Computed values

Task: estimate the DFT (r2SCAN) result for Ga replacing Zr neighboring Mg replacing Zr in monoclinic zirconium dioxide.
Answer: E(d = 4.56 Å) − E(nearest pair) for q = -3 (lowest found) 0.04 eV

Q: What does DFT (r2SCAN) give for PbVTeO6 (space group P-31c, #163)?
A: The ab-plane effective electron mass is 5.8 mₑ and the electron effective mass along the c axis is 5.0 mₑ.

Q: What does DFT (r2SCAN) give for HfZr2Rh3 (114) (space group Immm, #71)?
A: The γ_surf is 2.0 J m⁻².

Task: estimate the r2SCAN+rVV10 result for P21 HfZrO4(001) [ferroelectric hafnia (100)] on P-31m SrSb2O6(10-12).
Answer: ideal work of separation 1.61 J m⁻², shortest interatomic distance across the interface 1.91 Å and interface dipole Δ 0.370 eV

Q: What does RPA+ on HSE06's orbitals give for the neutral O vacancy in α-quartz silica (q=0) (remark: this method missed its lab check)?
A: The formation energy relative to ½ O2(g) is 5.69 eV.

Task: estimate the rVV10 result for o-Fe7C3 (space group Pnma, #62).
Answer: cell length a 4.537 Å, b lattice parameter 6.884 Å and lattice parameter c 11.784 Å
Measurements on it find a = 4.537, b = 6.892, c = 11.913 Å (diffraction, on the paper's own axes).

Q: What does PET-OMat-S (machine-learned potential) give for Nb2Co4AlGa (space group P4/mmm, #123) (P4/mmm configuration, 67% heteroatomic pairs)?
A: The total energy with respect to the P4/mmm configuration with 100% unlike-atom pairs is 144.0 meV/atom.

Q: What does HSE06 with spin–orbit coupling give for electrons as charge carriers in Sr7H12Br2 (space group P-6, #174)?
A: The S (300 K, doping 1e+18 cm⁻³) is -638 uV/K, the S (300 K, doping 1e+19 cm⁻³) is -440 uV/K, the S (300 K, doping 1e+20 cm⁻³) is -248 uV/K and the S (300 K, doping 1e+21 cm⁻³) is -92 uV/K.

Task: estimate the r2SCAN+D3(BJ) result for TiS2O6 (space group P-3m1, #164) (constrained to the ZrS2O6 lattice).
Answer: median photon energy hν for optical transitions 4.567 eV

Q: What does r2SCAN with spin–orbit coupling give for electrons as charge carriers in Ca4Te2SeS (space group P2/m, #10)?
A: The S (600 K, doping 1e+18 cm⁻³) is -585 uV/K, the S (600 K, doping 1e+19 cm⁻³) is -388 uV/K, the S (600 K, doping 1e+20 cm⁻³) is -199 uV/K and the S (600 K, doping 1e+21 cm⁻³) is -62 uV/K.

Task: estimate the hybrid DFT (HSE06) result for Hf on La's site next to interstitial H in hexagonal La2O3 (space group P-3m1) (remark: a level of Hf_La–H_i(-2) may be missing; shallow levels aren't counted).
Answer: lowest charge at which the defect is stable -2 e

Task: estimate the r2SCAN+rVV10 result for Ti3CO3 (space group C2/m).
Answer: net magnetization 0.0 μB per atom

Q: What does DFT (r2SCAN) give for KIrS2 (space group R3m, #160) (uniaxially strained by -1.5% along [0001])?
A: The V/N is 20 A^3/atom.

Task: estimate the DFT (r2SCAN) result for CaMg2Cu9 (space group R-3m, #166).
Answer: V/N 14 A^3/atom

Q: What does DFT (r2SCAN) give for Cu10Si3 (space group P63/m, #176)?
A: The formation energy is 0.0 eV/atom.

Task: estimate the DFT (r2SCAN) result for MnRuAs (space group P-62m, #189).
Answer: V/N 15 A^3/atom
As measured, MnRuAs (P-62m) has a volume of 14.76 Å³/atom (diffraction).

Task: estimate the DFT (r2SCAN) result for Hf4NiC2 (space group Cmcm, #63).
Answer: D(EF) 0.40 per eV per atom

Q: What does DFT (r2SCAN) give for HfTiSbP (space group P63mc, #186)?
A: The Bader volume averaged over Hf sites is 14.2 Å^3, the Bader volume averaged over Ti sites is 10.6 Å^3, the Bader volume averaged over Sb sites is 29.6 Å^3 and the Bader volume averaged over P sites is 22.7 Å^3.

Task: estimate the PET-OMat-S (machine-learned potential) result for In4GaP5 (space group I-4, #82).
Answer: lowest zone-center optical phonon frequency (negative if imaginary) 76.29 cm-1, Tr(κL)/3 at 300 K 35.56 W/(m K), in-plane (⊥ c) lattice thermal conductivity at 300 K 35.88 W/(m K), phonon thermal conductivity along the c-axis at 300 K 34.93 W/(m K) and mean κ_lat of the monoisotopic crystal at T = 300 K 35.92 W/(m K)

Q: What does r2SCAN+U give for SrFeCmHfO6 (space group F-43m)?
A: The E_hull is 177 meV/atom, the volumetric mass density is 8.59 g/cm³, the total magnetic moment is 0.00 μB per formula unit and the formation energy with SOC is -3.039 eV/atom.

Task: estimate the r2SCAN+U result for Na2NiCl2F2 (space group C2/m, #12).
Answer: E_hull 29 meV/atom and volumetric mass density 3.01 g/cm³

Task: estimate the r2SCAN with HSE06 band edges result for C on N's site in YAl3N4 (space group Cm) (site 2a at 0.57 0 0.27).
Answer: emission linewidth at 300 K for hole capture by the -1 charge state 0.49 eV

Q: What does DFT (LDA) give for MgCd2Zn4Te7 (space group R3m, #160) (P = 1 GPa)?
A: The calculated lowest direct band-gap energy E_dir is 0.830 eV.

Q: What does r2SCAN+D3(BJ)-ATM give for PdAuIn4 (space group P4/mmm, #123)?
A: The V/N is 22 A^3/atom.